Calculated properties

## Si, doped with 10^19.45 cm⁻³ In, grown at 1200 °C
VASP (PBEsol with hybrid band edges) results
remark: in holes, at the solubility limit
log10 of the doping limit in cm⁻³: 17.37

## MgScLa₂Sb₂ (111) [P4̄m2, No. 115]
r2SCAN+rVV10 results
remark: perhaps lowered by a distortion
specific surface energy: 0.84 J m⁻²

## K3Co2O3(PO4) [P1]
DFT (PBE) results
E_form: -1.66 eV per atom

## CuAu-ordered InGaP2 [P-4m2], -1% biaxial strain in the (001) plane
DFT (PBEsol) results
electron band mass: 0.08 m₀
expt.: InGaP2 (alloy, F-43m): electron mass = 0.092 m_e (film, optically detected cyclotron resonance)

## tetragonal TlInSe2 [I4/mcm]
r2SCAN meta-GGA results
minimum optical phonon frequency ω_min at the Γ point (imaginary modes negative): 13.73 cm-1

## GaAl2P2Sb [P3m1], +3% uniaxial strain along [0001]
DFT-LDA results
elastic strain energy: 8.410 meV per atom
stress along the uniaxial loading direction (positive for tension): 4.004 GPa

## YLu₂H₄ [R3̄m, No. 166]
r2SCAN meta-GGA results
calculated energy gap: 0.00 eV

## La₈Ca₃N₉H₂ (403̄) [C2/m, No. 12]
r2SCAN+rVV10 results
specific surface energy: 0.89 J m⁻²

## Na2Be2AsP [P-6m2], temperature: 300
r2SCAN meta-GGA results
r2SCAN Boltzmann-transport lattice thermal conductivity κl along the best-conducting direction at 300 K: 14.12 W m-1 K-1
Tr(κL)/3 of the isotopically pure material at 300 K (BTE, r2SCAN functional): 10.13 W m-1 K-1
relative weight of four-phonon processes in the scattering of heat-conducting phonons at 300 K (r2SCAN Boltzmann transport): 23 %
MFP below which phonons contribute 50% of κ_lat at 300 K (r²SCAN, BTE): 18.9 nm

## CaFe2P2 [I4/mmm]
r2SCAN meta-GGA results
E_form: -0.76 eV per atom

## ZrSb₂ (zirconium diantimonide) [Pnma, No. 62]
r2SCAN meta-GGA results
E_form: -0.63 eV per atom

## YbAg8 [I41/amd]
r2SCAN meta-GGA results
magnetic moment: 0.00 Bohr magnetons per atom